| formula | conventional cell volume, experimental |
|---|---|
| LaCuOS (P4/nmm, 8 atoms per cell) | 136.5 Å³, or 17.06 Å³ per atom |
| KH3CSO4 (P21/c, 40 atoms per cell, 130 K, diffraction) | 465.8 Å³, or 11.65 Å³ per atom |